Crystal & Symmetry & Case & Functional & Remark & Result & measured \\
\hline
Heusler Pd2HfAl & Fm-3m & - & OFR2 & - & ΔH$_f$ -0.81 eV/atom & - \\
Sn$_2$Co$_2$La & C2/m & - & r2SCAN meta-GGA & - & DOS at the Fermi level (SOC included) 0.52 per eV per atom & - \\
FeVF$_6$ & R$\bar{3}$ & - & DFT (PBEsol) & - & atomic volume 13.7 Å³ per atom & - \\
TmAu3Al7 & R-3c & - & r2SCAN meta-GGA & - & Tm 5d partial density of states at the Fermi level per eV per Tm atom 0.27; Au 5d partial density of states at the Fermi level per eV per Au atom 0.035; Al 3p partial density of states at the Fermi level per eV per Al atom 0.16 & - \\
LaTlSe$_2$ & R$\bar{3}$m & - & r2SCAN+rVV10 & - & bulk modulus B$_0$ 41 GPa & - \\
Ce$_2$O$_2$Te & I4/mmm & - & r2SCAN meta-GGA & - & atomic volume 21.6 Å³ per atom & volume = 21.57 Å³/atom (diffraction) \\
Pd(111)/fluorite-type ThO$_2$(110) interface & - & - & r2SCAN+rVV10 with HSE06 band edges & - & electron injection barrier 3.63 eV & - \\
kappa-Mo$_4$Zr$_9$S & - & - & r2SCAN meta-GGA & - & plasma energy 2.00 eV; rms Fermi velocity ⟨v_F²⟩^(1/2) 1.89 ×10⁵ m/s; λ × ρ$_0$ 25.5 ×10⁻¹⁶ Ω m²; ħω_p,min 1.74 eV; maximum Drude plasma frequency 2.44 eV; product of bulk resistivity and mean free path (ρ$_{0λ}$) along the optimal axis 17.4 ×10⁻¹⁶ Ω m² & - \\
InScCu$_2$O$_4$ & P$\bar{3}$m1 & - & r2SCAN+SOC & The undoped crystal's own electrons and holes change the coefficient by 10 μV/K or more up to 10¹⁹ per cm³ at 900 K, and the second set's often at heavier doping and lower temperature too. Those values hang on the gap, and on giving electrons and holes the same relaxation time. r2SCAN usually makes a gap too narrow. HSE06 gives these bands a gap of 2.10 eV & intrinsic Seebeck coefficient at 600 K -528 μV/K; intrinsic Seebeck coefficient at 900 K -333 μV/K & - \\
MoWAl10 & P321 & 2 + 2 superlattice & HSE06 hybrid DFT & - & bulk modulus B$_0$ 134 GPa & - \\
Sr$_7$ZrB$_6$O$_{18}$ & R$\bar{3}$ & boron-site beryllium & r2SCAN with HSE06 band edges & - & (1+/0) donor level above the valence band 0.65 eV; (1+/0) donor level below the conduction band 5.22 eV; (0/1−) acceptor level above the valence band 1.50 eV; (0/1−) acceptor level below the conduction band 4.36 eV & - \\
CuH$_2$N & P$\bar{4}$2$_1$m & - & HSE06+D3(BJ) & doubtful: it relaxed to a cell whose proportions differ from the given one's by over 8% & computed E$_{gap}$ 1.64 eV & - \\
Fe$_3$TiSn$_2$P$_6$O$_{24}$ & R3 & - & r2SCAN+U & - & avg. on-site spring constant k of Fe 263 N/m; avg. on-site spring constant k of Ti 390 N/m; avg. on-site spring constant k of Sn 107 N/m; avg. on-site spring constant k of P 967 N/m; avg. on-site spring constant k of O 337 N/m & - \\
CaMg14NiO16 & Pmmm & at 600 K & r2SCAN+U & - & median mean free path Λ of thermal energy carriers 79 nm; median velocity of the phonons responsible for heat conduction 5.8 km s⁻¹; median lifetime of heat-carrying phonons 14 ps & - \\
ilmenite SnMgO$_3$ & - & - & r2SCAN meta-GGA & - & computed E$_{gap}$ 3.53 eV & SnMgO3 (phase not stated): optical gap = 3.38 eV (film, direct allowed, spray-deposited from 1:1 Mg:Sn solution, annealed at 500 C, Tauc plot) \\
MoWSe$_2$S$_2$ & P$\bar{6}$m2 & antisite tungsten on the molybdenum sublattice, in the growth that favours it most & r2SCAN+rVV10 with HSE06 band edges & - & defect formation energy ΔH$_D$,q (q = 0, E$_F$ = E$_V$) 0.02 eV & - \\